BeSb2O6 [#136] by r2SCAN -> in-plane (ab) hole effective mass 1.2 m_e, hole eff. mass (c direction) 1.9 m_e
SmCuSb2 [P4/nmm] by r2SCAN -> ρa(300 K) 15 μΩ·cm, c-axis resistivity at 300 K 130 μΩ·cm
Fe2PdPt4Cu [#99] by r2SCAN -> compression modulus 218 GPa
Ba2MnCmO6 [Fm-3m] by r²SCAN+U -> magnitude of ms(Mn) with SOC 2.87 Bohr magnetons, abs(ms) on Cm (SOC) 5.36 Bohr magnetons, net spin magnetic moment including spin–orbit interaction 8.82 μB per formula unit
amorphous Si94Ca6 oxynitride with 52% N by r²SCAN+rVV10 (remark: a learned potential made the glass) -> harmonic cV at 500 K 0.951 J/(g K), harmonic cV at 600 K 1.02 J/(g K)
Ba2NbN3 [#15], calculated at 300 K by r2SCAN -> frequency at 50% cumulative lattice thermal conductivity 41 cm^-1, frequency at 90% cumulative lattice thermal conductivity 304 cm^-1
CdHf2O5 [Cc] by HSE06 -> computed minimum vertical gap between the valence and conduction bands 4.95 eV, computed band gap including spin-orbit coupling 4.94 eV
CuMg11Ni12O24 [#2] by r²SCAN+U -> calculated density 5.34 g/cm^3, energy relative to competing phases 12 meV/atom
YbZn13 [#226] by r2SCAN -> absorption cross section per particle volume (C_abs/V) for a small sphere immersed in water, 400 to 700 nm 7.3 μm²/μm³, absorption cross section per particle volume (C_abs/V) for a small sphere immersed in water, 700 to 1350 nm 2.5 μm²/μm³
Fe3CoPd2 [P4/mmm], on the lattice of Fe3CoNi2 by PBEsol -> computed band gap Eg 0.0 eV
high-temperature hexagonal BaAl2O4 by r2SCAN -> E_hull 0.0 meV/atom, E_coh per atom 6.26 eV/atom, calculated density 4.07 g/cm^3; vs experiment: BaAl2O4 (P63): density 3.99 g/cm³
Sr5Ti2N6 [#15] by r2SCAN -> electron effective mass 0.65 m_e
PtCuAl2 [Cmme] by r²SCAN+SOC -> formation enthalpy -0.6 eV/atom
Hg2PbSiP4 [#82] by HSE06 -> computed minimum vertical gap between the valence and conduction bands 0.60 eV, calculated density 6.63 g/cm^3, energy relative to competing phases 110 meV/atom
NbPdSe5 [#63] by r²SCAN+rVV10 -> n(Pd 4d) per atom summed over filled states 8.8, mean energy of the filled palladium 4d states measured from the Fermi level -3.71 eV, n(Nb 4d) per atom summed over filled states 4.0, n(Se 4p) per atom summed over filled states 4.2, mean energy of the filled selenium 4p states measured from the Fermi level -3.08 eV
Al6PAs5 [#146] by GFN1-xTB (tight binding) -> average volume per atom 22 A^3/atom
Ge2H2Cl4 [#14] by LDA -> average volume per atom 20 A^3/atom
Ag2InGaO4 [#164] by HSE06 -> computed minimum vertical gap between the valence and conduction bands 2.76 eV, calculated density 7.19 g/cm^3, energy relative to competing phases 48 meV/atom
L12 CrPt3 [#221] by rev-vdW-DF2 -> D(E) averaged from about 0.4 eV below to about 0.4 eV above EF 1.135 states/eV per atom, spin polarisation of the electronic states near the Fermi level 58.13 %, largest on-site spin moment 2.736 Bohr magnetons; vs experiment: ordered moment 2.88 μB (for Cr, polarized neutron diffraction)
TaNb2N5 [#36] by PET-OMat-S (machine-learned potential) -> average volume per atom 13 A^3/atom
Na2NiCoO4 [#74] by r2SCAN -> average volume per atom 9 A^3/atom
WNi2Ag [P4/mmm] by PBEsol+DMFT -> largest long-lived d-shell local moment in the paramagnetic state 0.056 Bohr magnetons, largest equal-time local magnetic moment of any d shell 1.032 Bohr magnetons, mass enhancement m*/m 1.258
CaLa3Ir8 [R3m] by r2SCAN -> absorption cross section per particle volume (C_abs/V) for a small sphere immersed in water, 400 to 700 nm 14 μm²/μm³, absorption cross section per particle volume (C_abs/V) for a small sphere immersed in water, 700 to 1350 nm 2.5 μm²/μm³
C10H22MgO2 [#15] by r²SCAN+rVV10 -> computed band gap Eg 3.6 eV
NiBe [#221] by r2SCAN (remark: without LO-TO splitting) -> highest Γ-point phonon frequency 503 cm^-1
MgBeSe2 [#122] by PBEsol -> Debye temperature (elastic) 322.2 K
MoSn3S5Se3 [#8] by SevenNet-0 (machine-learned potential) -> compression modulus 27 GPa
Sc2Pt6B [#225] by LDA -> average volume per atom 15 A^3/atom
CrSb2F [I4/mmm] by r2SCAN -> intraband plasma frequency 3.48 eV, √⟨v_F²⟩ 6.20 ×10⁵ m/s, ρλ 26.7 ×10⁻¹⁶ Ω m², minimum plasma frequency 2.78 eV, ħω_p (max) 3.78 eV, figure of merit ρλ along the optimal transport axis 23.4 ×10⁻¹⁶ Ω m²
YRhB4 [Pbam] by PBEsol -> Drude plasma frequency in the a direction 3.2 eV, b-axis plasma energy 3.4 eV, plasma energy along the c axis 2.5 eV
K3Cu8Te2S4 [#12] by r2SCAN -> main component Vzz of the EFG tensor at Te -12.2 ×10²¹ V/m², asymmetry parameter of the electric field gradient at Te 0.45
Cs2TcOBr5 [#107] by HSE06 -> computed band gap Eg 2.1 eV